HfTa2C3 (P-3m1) by PET-OMat-S (machine-learned potential) => shear modulus (Hill average) 189.5 GPa, Young's modulus (Hill average) 464.3 GPa, elastic constant C11 520.7 GPa, elastic constant C12 145.2 GPa, elastic constant C13 176.8 GPa, elastic constant C33 493.9 GPa
ordered Sc₀.₅Ga₀.₅N (P3m1, no. 156) by DFT (PBEsol) => shear modulus (Hill average) 57.91 GPa, Young's modulus (Hill average) 154.7 GPa, elastic constant C11 257.6 GPa, elastic constant C12 119.3 GPa, elastic constant C13 118.8 GPa
Ba3CdO4 (Pm-3m) by DFT-LDA => shear modulus (Hill average) 39.35 GPa, Young's modulus (Hill average) 103.2 GPa, highest zone-centre vibration of the computed cell 270.7 cm⁻¹, Poisson's ratio (Hill average) 0.312, longitudinal speed of sound in a polycrystal 4.690 km/s, transverse speed of sound in a polycrystal 2.452 km/s
MnFeC2O6 (R32), 2 + 2 superlattice by DFT (PBEsol) (remark: not the ground state) => shear modulus (Hill average) 40.70 GPa, Young's modulus (Hill average) 109.5 GPa, largest spin moment on one atom 4.153 μB, Poisson's ratio (Hill average) 0.345, longitudinal speed of sound in a polycrystal 6.612 km/s, transverse speed of sound in a polycrystal 3.217 km/s
chalcopyrite ZnSnP₂ (I4̄2d, no. 122) by DFT (PBEsol) => shear modulus (Hill average) 40.68 GPa, Young's modulus (Hill average) 102.9 GPa, elastic constant C11 108.1 GPa, elastic constant C12 55.02 GPa, elastic constant C13 54.83 GPa
D022 TiAl₃, at 3 GPa by PET-OMAD-S (machine-learned potential) => shear modulus (Hill average) 89.90 GPa, Young's modulus (Hill average) 213.6 GPa, elastic constant C11 203.8 GPa, elastic constant C12 92.14 GPa, elastic constant C13 53.14 GPa, elastic constant C33 222.5 GPa [lab value: TiAl3 (tI8, I4/mmm) at ambient pressure: shear modulus = 93 GPa (polycrystal, average of single-crystal constants); TiAl3 (tetragonal, I4/mmm) at ambient pressure: C11 = 217.7 GPa (single crystal), C12 = 57.7 GPa (single crystal), C13 = 45.5 GPa (single crystal), C33 = 217.5 GPa (single crystal); TiAl3 (I4/mmm) at ambient pressure: Young's modulus = 220 GPa (nanoindentation)]
rock-salt LiBr (Fm3̄m, no. 225) by DFT-LDA => shear modulus (Hill average) 22.01 GPa, Young's modulus (Hill average) 54.17 GPa, elastic constant C11 62.60 GPa, elastic constant C12 18.97 GPa, elastic constant C44 22.14 GPa [lab value: shear modulus = 15.06 GPa (rock salt, 295 K, Hill average of single-crystal elastic constants, ultrasonic pulse), Young's modulus = 37.67 GPa (NaCl structure, polycrystal, 298 K, Voigt-Reuss-Hill average of single-crystal constants, from single-crystal elastic constants), C11 = 39.4 GPa (single crystal, 298 K), C12 = 18.8 GPa (rock salt, single crystal), C44 = 19.3 GPa (rocksalt)]
ilmenite CdTiO₃ by DFT (PBEsol) => shear modulus (Hill average) 52.72 GPa, Young's modulus (Hill average) 143.1 GPa, elastic constant C11 289.8 GPa, elastic constant C12 156.2 GPa, elastic constant C13 108.5 GPa [lab value: CdTiO3 (perovskite, Pnma): shear modulus = 98 GPa (isotropic aggregate)]
matlockite-type BaFCl (P4/nmm) by PET-OMAD-S (machine-learned potential) => shear modulus (Hill average) 19.00 GPa, Young's modulus (Hill average) 49.92 GPa, elastic constant C11 71.53 GPa, elastic constant C12 26.43 GPa, elastic constant C13 35.70 GPa, elastic constant C33 63.06 GPa [lab value: C11 = 71.9 GPa (sound velocities), C12 = 28.2 GPa (sound velocities), C13 = 31.9 GPa (sound velocities), C33 = 65.6 GPa (sound velocities)]
alpha-GaN, -0.8% biaxial strain in the (11-20) plane by DFT (PBEsol) => shear modulus (Hill average) 107.0 GPa, Young's modulus (Hill average) 272.2 GPa, energy relative to the unstrained cell 2.186 meV/atom, Poisson's ratio (Hill average) 0.272, longitudinal speed of sound in a polycrystal 7.438 km/s [lab value: unstrained GaN (P63mc): shear modulus = 118 GPa, Poisson's ratio = 0.18 (single crystal, 298 K), longitudinal speed of sound = 7.799 km/s (single crystal, average of measured single-crystal elastic constants); unstrained GaN (wurtzite, P63mc): Young's modulus = 287 GPa]
zinc-blende CdTe (F-43m) by DFT-LDA => shear modulus (Hill average) 15.03 GPa, Young's modulus (Hill average) 40.68 GPa, elastic constant C11 58.34 GPa, elastic constant C12 40.18 GPa, elastic constant C44 21.07 GPa, Poisson's ratio (Hill average) 0.353 [lab value: shear modulus = 14.2 GPa, Young's modulus = 37 GPa (zincblende), C11 = 53.5 GPa (300 K), C12 = 36.5 GPa (cubic, single crystal, 300 K, ultrasonic or resonance frequency), C44 = 19.9 GPa (cubic, single crystal), Poisson's ratio = 0.4]
B2 RhAl (Pm-3m) by DFT (PBEsol) => shear modulus (Hill average) 100.3 GPa, Young's modulus (Hill average) 260.2 GPa, elastic constant C11 315.3 GPa, elastic constant C12 162.3 GPa, elastic constant C44 120.3 GPa, Poisson's ratio (Hill average) 0.297